Calculated properties

With r2SCAN meta-GGA, we obtain for L12 Cu<sub>3</sub>Al (at a temperature of 600 K) a median mean free path of heat-carrying phonons of 7.6 nm, a median phonon group velocity (heat-carrying modes) of 2.9 km/s and a median relaxation time τ of the heat carriers of 2.5 ps. With r2SCAN+rVV10, we obtain for amorphous SiO<sub>0.396</sub>N<sub>1.07</sub> (remark: a learned potential made the glass; this method failed its lab check; its conductivities tend to be low) a k<sub>AF</sub> (T = 100 K) of 0.466 W/mK, a k<sub>AF</sub> (T = 150 K) of 0.756 W/mK, a k<sub>AF</sub> (T = 200 K) of 0.983 W/mK, a k<sub>AF</sub> (T = 250 K) of 1.16 W/mK, a k<sub>AF</sub> (T = 400 K) of 1.47 W/mK and a k<sub>AF</sub> (T = 500 K) of 1.58 W/mK. With DFT (PBEsol), we obtain for tetragonal Ge3 Sc4 Ta1 in No. 140 a calculated density of 6.52 g/cm³, an energy relative to the most stable decomposition products of 23 meV atom⁻¹ and a N(E<sub>F</sub>) of 0.76 per eV per atom. With r2SCAN+rVV10, we obtain for monoclinic Ir1 O7 V2 in No. 5 a formation energy of -1.82 eV atom⁻¹. With RS-DDH, we obtain for trigonal Bi2 Ca1 O6 in No. 162 a calculated E<sub>g</sub> of 2.98 eV. Calculations on orthorhombic Ga2 O4 Sn1 in No. 40 with HSE06 (on a learned potential's structures, which DFT didn't relax again where its forces were small, with any size correction from that potential's own relaxations, and in HSE06's lattice) yield a HSE06 migration barrier of interstitial Cu along the lowest-energy path of 0.68 eV. With r2SCAN+rVV10, we obtain for orthorhombic Cl4 Li1 Na2 Tl1 in No. 63 a formation energy of -1.88 eV atom⁻¹. With r2SCAN+rVV10 with HSE06 band edges, we obtain for interstitial Sn in ilmenite-type TiSnO3 in R-3 (in the growth that favours it most) (remark: further charges may be stable) an E<sub>f</sub>(q = +1, E<sub>F</sub> = E<sub>VBM</sub>) of 1.14 eV. With r2SCAN meta-GGA, we obtain for cubic Cd2 O12 Rb2 S3 in No. 198 a shear modulus of 22.2 GPa, a modulus of elasticity in tension of 55.6 GPa, a Poisson ratio of 0.25, a calculated density of 4.04 g/cm³, a bulk modulus of elasticity of 37.3 GPa and an elastic anisotropy index Aᵁ of 0.06. With r2SCAN meta-GGA, we obtain for orthorhombic Dy2 Ga9 Ru3 in No. 63 a Dy 5d contribution to N(E<sub>F</sub>) in states per eV per Dy atom of 0.64, a Ru 4d contribution to N(E<sub>F</sub>) in states per eV per Ru atom of 0.72, a Ga 4s contribution to N(E<sub>F</sub>) in states per eV per Ga atom of 0.023 and a Ga 4p contribution to N(E<sub>F</sub>) in states per eV per Ga atom of 0.23. With r2SCAN meta-GGA, we obtain for rhombohedral Hf1 Li3 S8 Y3 in No. 166 a Li-projected mean phonon frequency of 198 cm⁻¹, an Y-projected mean phonon frequency of 149 cm⁻¹, a Hf-projected mean phonon frequency of 108 cm⁻¹ and a S-projected mean phonon frequency of 234 cm⁻¹. With HSE06 hybrid DFT, we obtain for a substitutional C impurity at the B site neighboring a H interstitial defect (C<sub>B</sub>–H<sub>i</sub>) in h-BN a metastable ε(+2/+1) − E<sub>v</sub> of 2.31 eV, a metastable E<sub>c</sub> − ε(+2/+1) of 3.24 eV, a metastable ε(+1/0) − E<sub>v</sub> of 0.35 eV and a metastable E<sub>c</sub> − ε(+1/0) of 5.21 eV. Calculations on monoclinic Ge2 Hf1 O6 Zr1 in No. 6 with DFT-LDA yield a calculated lowest direct bandgap of 3.495 eV. With r2SCAN+U, we obtain for monoclinic O4 Se1 V1 in No. 14 a square root of the a-axis mean-square displacement of O at 298 K of 0.124 Å, a u<sub>rms</sub>(O) along b at 298 K of 0.096 Å and a root-mean-square displacement of oxygen along the c axis at 298 K of 0.092 Å. With HSE06 hybrid DFT, we obtain for a substitutional Hf impurity at the Ga site neighboring a substitutional Li impurity at the Ga site (Hf<sub>Ga</sub>–Li<sub>Ga</sub>) in β-Ga<sub>2</sub>O<sub>3</sub> in No. 12 a net magnetic moment of the defect with charge +1 of 2 μB, a net magnetic moment of the defect with charge 0 of 1 μB and a net magnetic moment of the defect with charge -1 of 0 μB. Calculations on Tm4NiTl in F-43m with r2SCAN meta-GGA (remark: 4f moments left out) yield a magnetic moment of 0.00 μ_B/atom. Calculations on wurtzite InP in No. 186 (uniaxially strained by +0.5% along [1-100]) with DFT (PBEsol) yield an average volume per atom of 25.4 Å^3/atom. In experiments on unstrained InP (F-43m), the volume is 25.03 Å³/atom (diffraction). Calculations on AgCl in P63mc with r2SCAN meta-GGA (remark: without LO-TO splitting) yield a maximum zone-center phonon frequency (no LO-TO splitting) of 199 cm⁻¹. When AgCl (Fm-3m) is measured, the highest zone-centre phonon is 105 cm⁻¹ (290 K, far-infrared reflection). With DFT (PBEsol), we obtain for hexagonal B6 Li2 Sc1 Ti1 in No. 187 a logarithmic average phonon frequency ω<sub>log</sub> of 54.1 meV, an intrinsic London penetration depth of 63 nm, a ξ<sub>0</sub> (clean limit) of 684 nm, a superconducting gap variation over the Fermi surface of 406 % and a λ⟨ω²⟩ of 1619 meV². Calculations on Fe2Se in Cmcm with r2SCAN + spin-orbit coupling yield an orbital contribution to the Se magnetic moment with spins oriented along the a axis of -0.006 μB. With HSE06 hybrid DFT, we obtain for a substitutional Li impurity at the Zn site neighboring a Se-site vacancy (Li<sub>Zn</sub>–V<sub>Se</sub>) in cubic ZnSe an E<sub>bind</sub> (Fermi energy at the valence band edge, positive = bound) of 0.99 eV, an E<sub>bind</sub> (Fermi energy at mid-gap, positive = bound) of 0.99 eV, an E<sub>bind</sub> (Fermi energy at the conduction band edge, positive = bound) of 0.44 eV and an E<sub>bind</sub> (neutral defects, positive = bound) of 1.65 eV. Calculations on monoclinic O5 V2 in No. 12 with r2SCAN+rVV10 shifted to the HSE06 gap yield a static refractive index n(0) of 2.27, an ε<sub>∞</sub> of 5.17, a refractive index at 589 nm of 2.38, an optical birefringence (λ → ∞) of 0.163, a birefringence at 589 nm of 0.169 and an Abbe number V<sub>d</sub> of 15. When O5 V2 (Pmmn) is measured, the refractive index is 2.42 and the electronic permittivity is 4. With r2SCAN+rVV10 with HSE06 band edges, we obtain for a substitutional S impurity at the O site (S<sub>O</sub>) in monoclinic C<sub>7</sub>H<sub>7</sub>LiO<sub>4</sub> in No. 14 (4e site (0.24, 0.05, 0.25), in equilibrium with the decomposition products of the host) (remark: further charges may be stable) an E<sub>f</sub>(q = 0, E<sub>F</sub> = E<sub>VBM</sub>) of 0.36 eV. With mTASK, we obtain for cubic Al3 As4 In1 in No. 215 (under 1.5 GPa) a calculated E<sub>g</sub> of 2.51 eV.